Cd(pyz)2(GeF₆) / r2SCAN-D4 geometry with van der Waals radii / pore-limiting diameter 4.16 angstrom
TlP₆Cl (P1, no. 1) / DFT (r2SCAN) / density ρ 3.58 g/cm³ / energy above the convex hull of competing phases 41 meV/atom / energy of cohesion 3.21 eV atom⁻¹
Ca2AgSi, (010) film, about 8 Å thick (on the ordered crystal's own axes) / DFT (PBE) / cell parameter a 4.581 angstrom / b 11.37 angstrom / average distance from each atom to its closest neighbor 2.808 angstrom / vertical distance between the top and bottom atoms 6.188 angstrom
GdThPd2 (Amm2) / DFT (r2SCAN) / mean atomic volume 23.7 Å^3/atom
RaPdHg (P6₃/mmc, no. 194) / DFT (r2SCAN) / mean atomic volume 30.8 Å^3/atom
CaPt (Pm-3m, no. 221) / r2SCAN+rVV10 / mean atomic volume 20.4 Å^3/atom
elpasolite cesium silver bismuth bromide, under an applied pressure of 6 GPa / DFT (r2SCAN) / calculated band gap 1.34 eV [experiment: Cs2AgBiBr6 (cubic double perovskite, Fm-3m) at ambient pressure: band gap 2.05 eV (powder, UV-Vis absorption)]
CsCdAs (P-6m2, no. 187) / HSEsol / calculated min. direct gap 0.55 eV / density ρ 5.24 g/cm³ / energy above the convex hull of competing phases 43 meV/atom